DFT results

BaP2 (P21/c), electrons | HSE06 + SOC | Seebeck coefficient at 900 K (doping 1e+18 per cm³) -563 μV/K | Seebeck coefficient at 900 K (doping 1e+19 per cm³) -377 μV/K | Seebeck coefficient at 900 K (doping 1e+20 per cm³) -195 μV/K | Seebeck coefficient at 900 K (doping 1e+21 per cm³) -89 μV/K
KLa5V2O13 (C2/m) | r2SCAN | volume 15.8 Å³/atom
RbAg(NO3)2 (P21/c) | r2SCAN | nearest neighbours (N–O) 1.24 Å | nearest neighbours (Ag–O) 2.35 Å | nearest neighbours (Rb–O) 2.89 Å
C4H12I4PtS2 (P21/c) | r2SCAN+rVV10 | mean Bader basin volume (Pt) 18.1 Å³ | mean Bader basin volume (C) 10.4 Å³ | mean Bader basin volume (H) 6.1 Å³ | mean Bader basin volume (S) 18.6 Å³ | mean Bader basin volume (I) 44.0 Å³
NiPdPt6 (P4/mmm) | r2SCAN | calculated band gap with spin-orbit coupling 0.00 eV
CaY2Al (P4/mmm) | r2SCAN | calculated band gap 0.00 eV
LaIn7 (Fm-3m) | r2SCAN | electrons per atom (filled shells, In 5p) 1.7 | band centre from the Fermi level (filled shells, In 5p) -3.10 eV
CaTiF6 (Fm-3m), +1% biaxial strain in the (001) plane | PET-MAD-S 1.6 (machine-learned potential) | volume 17.8 Å³/atom; vs experiment: unstrained CaTiF6 (R-3m): volume = 16.99 Å³/atom (diffraction)
CuMg2O3 (C2/m), at 600 K | r2SCAN | cubic forces at classical thermal displacements percent of harmonic 22 | four phonon percent of heat carrying phonons scattering 17 | tunnelling percent of conductivity 9
ThPt2Si2 (P4/nmm) | r2SCAN | bulk modulus 181 GPa
Nb4CrMoB4 (P4/m) | LDA | energy of formation -0.68 eV/atom
MgZr3 (I4/mmm), -0.75% biaxial strain in the (001) plane | PET-MAD-S 1.6 (machine-learned potential) | lowest optical phonon at the zone centre (negative if imaginary) 74.23 cm⁻¹
CaLaCo4As4 (P4/mmm) | r2SCAN | net moment 0.36 μB/atom
NiPt2Se6 (C2/m) | r2SCAN + SOC (remark: The undoped crystal's own electrons and holes change the coefficient by 10 μV/K or more up to 10²⁰ per cm³ at 300 K, up to 10²⁰ at 600 K and up to 10²¹ at 900 K, and the second set's often at heavier doping and lower temperature too. Those values, of which some even have their sign reversed, hang on the overlap, and on giving electrons and holes the same relaxation time. r2SCAN can close a real gap. HSE06 gives these bands a gap of 0.11 eV) | undoped conductivity over relaxation time (third, 300 K) 9.7 ×10¹⁸ per Ω m s | undoped conductivity over relaxation time (third, 600 K) 15 ×10¹⁸ per Ω m s | undoped conductivity over relaxation time (third, 900 K) 19 ×10¹⁸ per Ω m s
double perovskite Sr2MnUO6 | r2SCAN+U | electron density of states mass 27 m_e | effective density of conduction states at 300 K 3.6e+21 per cm³ | distance to the next conduction band of its spin 0.00 eV | distance to the conduction bottom of the other spin 0.14 eV | hole mass 3.6 m_e | hole density of states mass 5.4 m_e
Y4ScSe5 (I4/mmm) | r2SCAN | unscreened plasma energy of free electrons 5.55 eV | least unscreened plasma energy over polarisations 4.96 eV | lowest plasmon 2.71 eV | width of clear window above plasmon 0.00 eV | plasmonic quality −ε1/ε2 at 633 nm 2.0 | sunlight absorbed by an opaque piece 32 %